Calculated properties

intermetallic La$_6$Zn$_5$Ga (Cmmm, #65) was studied in r2SCAN, where its elastic modulus c$_{11}$ equals 92.6 GPa, its elastic modulus c$_{12}$ equals 18.6 GPa, its elastic modulus c$_{13}$ equals 38.0 GPa, its elastic modulus c$_{22}$ equals 92.3 GPa, its elastic modulus c$_{23}$ equals 37.4 GPa and its elastic modulus c$_{33}$ equals 73.6 GPa.

PbAl12O19 (P63/mmc) was studied in G0W0@r2SCAN (with r2SCAN's spin-orbit coupling added), where its theoretical lowest direct G₀W₀ quasiparticle gap including SOC equals 6.27 eV and its smallest vertical gap minus band gap by single-shot GW including spin-orbit effects equals 0.09 eV.

When N2 (Pa-3) is measured, the optical gap is 8.5 eV (film, 6 K, VUV absorption). Within DD-r2SCANH, elemental nitrogen (C2/c, #15) is found to have a theoretical E$_{gap}$ of 14.9 eV.

Within r2SCAN+rVV10 shifted to the HSE06 gap, gadolinium ruthenium iodide (Gd$_7$RuI$_{12}$) (R$\bar{3}$, #148) is found to have a theoretical absorption onset energy minus bandgap of 0.07 eV, an optical absorption coefficient for vertical transitions at a wavelength of 589 nm of 4.4 per μm and a η$_{max}$ of an ideal 0.5 μm thick solar cell (direct transitions only) of 13.3 %.

Within MACE-MPA-0 (machine-learned potential), lanthanum gallium silicide (La$_2$GaSi) (Pmc2$_1$, #26) is found to have a compression modulus of 51 GPa.

Within PBEsol, PdCaSi$_2$Ge (I4mm, #107) is found to have an average DOS within approximately ±0.2 eV of the Fermi level of 0.299 states/eV per atom.

Within r2SCAN+rVV10, arsenic(II) sulfide (Pbcn, #60) is found to have a m$_h$* (∥ b) of 0.58 m0, a c-axis hole mass m$_h$,c of 1.2 m0 and an effective hole mass parallel to a of 1.4 m0.

intermetallic Ta$_2$V$_3$ (Fmmm, #69) was studied in SevenNet-0 (machine-learned potential), where its lowest zone-centre optic mode frequency (negative when imaginary) equals 45.18 1/cm.

The (111) surface of Ba6Sr2Pd (Fm-3m) (7.2 Å film) was studied in PBEsol, where its work function φ equals 2.3 eV.

Within HSE06, the (110) surface of HfTi2Ni4Sb4 (I-42m) (ending in Ni over Ti2Sb2, from the bulk band edges) is found to have a surface IP of 4.7 eV.

Within r2SCAN+rVV10, rubidium plutonium tin bromide (RbPuSn$_2$Br$_8$) (P$\bar{1}$, #2) is found to have a μ$_{0M}$ of 0.14 T.

When undoped BaCrO4 (Pnma) is measured, the band gap is 2.6 eV. The point defect W$_\text{Cr}$ in barite-type barium chromate(VI) (1 out of 8) was studied in HSE06, where its theoretical widest gap in the density of states around E$_F$ equals 4.577 eV and its theoretical E$_{LUMO}$ − E$_{HOMO}$ equals 4.577 eV.

Within r2SCAN with HSE06 band edges, the point defect Cl$_\text{O}$ in lead titanium oxide (Pb$_5$Ti$_5$O$_{14}$) (P1, #1) (position 1a, x/a = 0.42, y/b = 0.78, z/c = 0.89) (remark: further charges may be stable) is found to have a ZPL (h⁺ capture at q = 0) of 1.03 eV, an E$_{rel}$ (h⁺ capture at q = 0) of 0.39 eV, a mean phonon energy of the q → q + 1 hole-capture transition with q = 0 of 63 meV, a Huang–Rhys factor S (lower bound, hole capture, q = 0) of 6.2, a classical hole capture barrier from the configuration coordinate diagram (initial charge 0) of 0.27 eV and a luminescence band maximum for radiative capture of a hole by the defect with charge 0 of 0.65 eV.

Sr on Hf's site next to Ta on Hf's site in HfZrO4 (Pc) (an ordered alloy) was studied in HSE06 (remark: some electrons of Sr_Hf–Ta_Hf(-5) may be the host's own; Sr_Hf–Ta_Hf(-5) may not be converged), where its metastable (4-/5-) thermodynamic transition level above the valence band edge equals 5.35 eV and its metastable (4-/5-) thermodynamic transition level below the conduction band edge equals 0.23 eV.

Within mBEEF, Ba$_4$SbTe$_2$Cl (I4/mmm, #139) is found to have a volume of 43 Å3/atom.

PbCrO$_4$B (Pnma, #62) was studied in r2SCAN+rVV10, where its compression modulus equals 92 GPa.

intermetallic CaFe$_4$Al$_8$ (I4/mmm, #139) was studied in PBEsol, where its resistivity ρ$_a$ at T = 300 K equals 19 μΩ-cm and its electrical resistivity along the c axis at 300 K equals 37 μΩ-cm.

The (01-15) surface of Ac2Ga2Te (R-3m) was studied in r2SCAN+rVV10, where its surface energy σ equals 0.8 J m-2.

tantalum copper silicide (TaCuSi$_2$) (P4/nmm, #129) was studied in r2SCAN, where its spectral reflectance R(λ) at 450 nm equals 52 %, its spectral reflectance R(λ) at 550 nm equals 54 %, its spectral reflectance R(λ) at 633 nm equals 56 % and its spectral reflectance R(λ) at 650 nm equals 55 %.

hafnium zirconium tin nitride (HfZrSnN) (P$\bar{6}$m2, #187) was studied in r2SCAN, where its 400–700 nm absorption cross section per volume of a sphere in water in the small-particle limit equals 15 μm²/μm³ and its 700–1350 nm absorption cross section per volume of a sphere in water in the small-particle limit equals 5.5 μm²/μm³.

Within r2SCAN, the intermetallic Ba$_5$Al$_5$Sn (10$\bar{1}$0) surface (P$\bar{6}$m2, #187) (top layer a half layer of Ba, then 2 Al and, on the other side, top layer a half layer of Ba, then Al) is found to have a surface energy averaged over both terminations of 0.66 J m-2 and an average of the principal surface stresses (mean of both faces, tension positive) of 0.4 N/m.

Zr2Ti2C3 (C2/m) was studied in r2SCAN (remark: without LO-TO splitting), where its top zone-centre optical mode equals 645 1/cm.

A dilute solid solution of palladium in B1 tantalum(IV) carbide was studied in r2SCAN (remark: it replaces Ta), where its dissolution energy at saturation equals 3.63 eV and its volume difference relative to the pure host equals 1.9 Å³ per solute atom.

Within r2SCAN, intermetallic Sr$_2$CaMg$_9$ (R$\bar{3}$m, #166) is found to have a spectral extent of optical hyperbolicity of 0.00 eV and a mean interband ε″ (800–2500 nm) of 38.